AlRbGe2O6 (No. 1); r2SCAN+rVV10; density 3.64 g/cm³; energy above competing phases 63 meV/atom; cohesive energy 5.24 eV/atom
LaNi3Al5 (P4mm); PBE; density 5.17 g/cm³; energy above competing phases 48 meV/atom; cohesive energy 4.54 eV/atom; states at Fermi level 0.48 per eV per atom
Zr on nitride planes Al·Al·Al·Al·Ga·Ga·Ga on GaN at +0.5% strain, In in channel plane 4; PBEsol (remark: planes in order from the GaN); sheet density 11.3 10¹²/cm²; least buckling of a nitride plane 0.56 Å; depth of the electron gas 7.76 Å; subband splitting 0.952 eV
AlBN2 (No. 115); PBE+D3(BJ); calculated smallest direct gap 3.140 eV
Y2C (Fd-3m); r2SCAN+rVV10; width of the hyperbolic range of photon energy 0.00 eV; chroma C* 18; lightness L* 70; redness a* -10; yellowness b* 15; least plasma energy over polarisations 2.15 eV
Sb2Se2S (No. 62), start: r²SCAN; GW (G0W0 from r2SCAN); calculated band gap 1.61 eV [lab value: Sb2Se2S (alloy, Pnma): band gap = 1.25 eV (nanostructure, optical absorption)]
Al4Sr (No. 139); CHGNet 0.3.0 (machine-learned potential); volume 22.4 Å³ per atom
Al3PN2 (No. 119); r2SCAN (remark: doubtful: it includes the strain energy of another functional's geometry); formation energy -1.05 eV per atom
VLiN2 (No. 33); HSE06; volume 11.1 Å³ per atom
Cu2AgNi (No. 123); MACE-MPA-0 (machine-learned potential); lowest optical phonon at the zone centre (negative if imaginary) 116.3 cm⁻¹
cesium tin bromide (CsSnBr3) (No. 167); r2SCAN+rVV10; calculated band gap 0.68 eV
4H-silicon carbide(10-10) surface, hydrogen-terminated film, 8.0 Å thick; LDA (remark: doubtful: it includes the strain energy of another functional's geometry); surface energy relative to the bulk and H2 molecules -0.306 J/m²
LiBeBN2 (Pmm2); r2SCAN; formation energy -1.10 eV per atom
dicobalt arsenide (Co2As) (No. 189); r2SCAN (remark: the magnetic order is undecided); largest atomic moment 1.46 μB; magnetisation 0.58 T; size of the spin polarisation at Fermi level 8 %; lead of parallel spins over the best other order 0.0 meV per magnetic atom
FeMn5O8 (No. 148); r2SCAN; density 4.98 g/cm³; energy above competing phases 21 meV/atom; cohesive energy 5.10 eV/atom
TiSi, (100) film, about 11 Å thick; PBEsol; work function 3.92 eV
ThLa4 (No. 166); linear response in PBEsol; electron-phonon coupling λ 1.86
W2LuCsO8 (No. 164); HSE06; calculated least direct gap 6.43 eV; density 5.11 g/cm³
sodium bismuth titanate (NaBiTi2O6) (No. 36); HSE06; calculated band gap 3.66 eV [lab value: Na0.5Bi0.5TiO3 (alloy, R3c): optical gap = 3.03 eV (ceramic, direct-gap Tauc extrapolation, UV-visible Tauc plot)]
lithium cobalt phosphate (LiCoPO4) (No. 82), neutral interstitial H (H_i), 35-atom supercell; PBEsol (remark: doubtful); calculated gap between filled and empty levels 0.000 eV
Cs2LiTlF6 (Fm-3m); PBEsol; static dielectric constant 12.8
rutile chromium dioxide; PBE; density 4.83 g/cm³; energy above competing phases -30 meV/atom; cohesive energy 5.36 eV/atom; states at Fermi level 0.21 per eV per atom [lab value: density = 4.8 g/cm³ (powder), cohesive energy = 5.16 eV per atom]
InCdCl3 (No. 62); r2SCAN+rVV10; net magnetic moment 0.00 μB per atom
SnPtBr6 (No. 146); rev-vdW-DF2; formation energy -0.47 eV per atom
AlGa2N3 (No. 31); HSE06; net magnetic moment 0.00 μB per atom
B2 ReTi; r2SCAN; density 13.00 g/cm³; cohesive energy 6.54 eV/atom; states at Fermi level 0.71 per eV per atom
delafossite CuAlO2 (R-3m); PET-OMAD-S (machine-learned potential); lowest optical phonon at the zone centre (negative if imaginary) 142.3 cm⁻¹; mean lattice thermal conductivity at 300 K 47.56 W/(m K); lattice thermal conductivity across the c axis at 300 K 43.36 W/(m K); lattice thermal conductivity along the c axis at 300 K 55.97 W/(m K); mean lattice thermal conductivity at 300 K with a single isotope of each element 48.16 W/(m K) [lab value: thermal conductivity = 3.5 W/(m K) (delafossite, 298 K, bulk material)]
AgInSe (P4/nmm); r2SCAN+rVV10; volume 24.4 Å³ per atom
Cu8BaAs4 (No. 87); PBE; volume 16.9 Å³ per atom [lab value: volume = 16.69 Å³/atom (diffraction)]
LiCa2YTi4O12 (I4/mmm), at 4 GPa; PET-OMat-S+D3(BJ) (machine-learned potential); volume 11.2 Å³ per atom
hexagonal molybdenum ditelluride, free-standing 2D crystal, 3L; r2SCAN+rVV10; cleavage energy 0.38 J/m²
Cu9Cs10Cl20 (No. 2); r2SCAN; calculated least direct gap 0.64 eV